Task: estimate the DFT-r2SCAN result for monoclinic Ga₆InP₄Sb₃ (Cm).
Answer: hole effective mass (harmonic mean over directions) 0.133 m₀

Task: estimate the DFT-r2SCAN result for tetragonal ordered Mg₀.₄Cd₀.₂Zn₀.₄S (I4̄m2) (+3% (001) biaxial strain, out-of-plane dimension fixed) (remark: without LO-TO splitting).
Answer: highest Γ-point phonon frequency 384 cm-1

Q: What does MS2 give for tetragonal Ge₂LaPdSi (I4mm) (-1% biaxial strain parallel to (100))?
A: The DOS within ~0.2 eV of E_F is 0.270 states/eV per atom.

Task: estimate the HISS result for cubic Bi₁₂O₂₀Sn (I23).
Answer: lowest optical-branch frequency at the BZ center (negative for an imaginary mode) 40.43 cm-1

Q: What does r²SCAN+rVV10 give for Si2O3(OH)2 (C2)?
A: The average volume per atom is 12.1 A^3/atom.

Q: What does DFT-r2SCAN give for orthorhombic Pd₂RuSe₂ (Ibam)?
A: The formation energy is -0.27 eV atom⁻¹.

Task: estimate the DFT-r2SCAN result for hexagonal Al₃Ca₃Sn₂Zn (P6̄2m).
Answer: shear modulus G 35.8 GPa, Young modulus 88.0 GPa, Poisson's ratio ν 0.23, density ρ 4.00 g cm⁻³, bulk modulus B 54.3 GPa and universal anisotropy index A^U 0.26

Q: What does DFT-PBEsol give for monoclinic CHf₆N₅ (C2/m) (-0.8% [010] uniaxial strain)?
A: The a-axis length is 13.93 Å, the lattice constant b is 3.164 Å, the lattice constant c is 6.397 Å, the density ρ is 13.96 g cm⁻³, the average nearest-neighbor distance is 2.236 Å and the minimum distance from Hf to its nearest neighbors is 2.227 Å.

Q: What does r²SCAN+rVV10 give for Al₁₂.₈Sn₁₂In₇.₅Ga₅.₃O₆₂.₄ glass (remark: a learned potential made the glass)?
A: The Cahill–Pohl κ_min at 300 K is 1.1 W/m-K, the Cahill-Pohl minimum thermal conductivity at high temperature is 1.2 W/m-K, the longitudinal sound velocity v_l is 5.71 km s⁻¹ and the S-wave velocity is 2.99 km s⁻¹.

Task: estimate the PBEsol+SOC result for L12 Mn3Ge (Pm-3m) (+2% biaxial strain in the (001) plane).
Answer: magnetic moment per atom 1.81 μB/atom
Experimentally, unstrained Mn3Ge (D0_22, I4/mmm) has a saturation moment per atom of 0.23 μB (298 K, composition Mn3.4Ge).

Q: What does DFT-r2SCAN give for tetragonal AlAs₄BMgSi (I4̄)?
A: The formation energy is -0.30 eV atom⁻¹.

Q: What does DFT-r2SCAN give for cubic HfIrNiSn (F4̄3m)?
A: The average volume per atom is 16.3 A^3/atom.

Task: estimate the DFT-HSE06 result for monoclinic O₆RuSr₂Ta (C2/m).
Answer: calculated bandgap 0.42 eV

Task: estimate the DFT-r2SCAN result for He diffusing interstitially in monoclinic zirconia (charge state 0).
Answer: E_mig within the (1 0 0) plane 1.62 eV and E_m (3D, upper bound) 3.22 eV

Q: What does DFT-HSE06 give for tetragonal Al₃Ni₂Ta (P4/mmm)?
A: The average volume per atom is 13.3 A^3/atom.

Q: What does rVV10 give for Sn3GeS2Se6 (P3m1) (+2.4% uniaxial strain along [1-100])?
A: The lowest optical-branch frequency at the BZ center (negative for an imaginary mode) is 16.16 cm-1.

Q: What does HSE06+D3 give for BiMnO3 (Cc)?
A: The calculated bandgap is 1.94 eV.
Measurements on BiMnO3 (monoclinic distorted perovskite, C2/c) find a band gap of 0.9 eV (powder, soft X-ray emission and absorption).

Task: estimate the TM result for cubic NbNi₇ (Fm3̄m) (in the NbRh₇ lattice).
Answer: magnetic moment per atom 0.28 μB/atom

Task: estimate the r²SCAN shifted to the HSE06 gap result for triclinic BaIrO₄ (P1̄).
Answer: static index of refraction (electronic only) 2.30, electronic contribution to the dielectric constant 5.28, real part of the complex refractive index at 589 nm 2.59, static electronic birefringence 0.443, birefringence (λ = 589 nm) 0.769 and direct absorption onset at α = 1 μm⁻¹ 1.81 eV

Task: estimate the DFT-r2SCAN result for Dy2Zn(SO4)2(TeO3)2 (P-1) (remark: 4f levels left out).
Answer: calculated direct band gap deformation potential ∂E_g,dir/∂ln V -0.22 eV and bulk modulus B 49.8 GPa

Q: What does DFT-r2SCAN give for SrRh3P2 (C2/m)?
A: The average volume per atom is 16.1 A^3/atom.

Q: What does r²SCAN+rVV10 give for monoclinic C₁₀H₁₄N₈NiO₂ (C2/m)?
A: The E above hull is 225 meV atom⁻¹, the energy of cohesion is 4.66 eV atom⁻¹ and the density ρ is 1.60 g cm⁻³.

Task: estimate the DFT-r2SCAN result for monoclinic CeGd₃S₆ (P2₁/m).
Answer: calculated bandgap 0.56 eV

Task: estimate the r²SCAN + spin-orbit coupling result for hole transport in orthorhombic barium hypophosphite (Ccce).
Answer: thermopower S with 1e+18 carriers/cm³ at 300 K 614 μV K⁻¹, thermopower S with 1e+19 carriers/cm³ at 300 K 416 μV K⁻¹, thermopower S with 1e+20 carriers/cm³ at 300 K 221 μV K⁻¹ and thermopower S with 1e+21 carriers/cm³ at 300 K 62 μV K⁻¹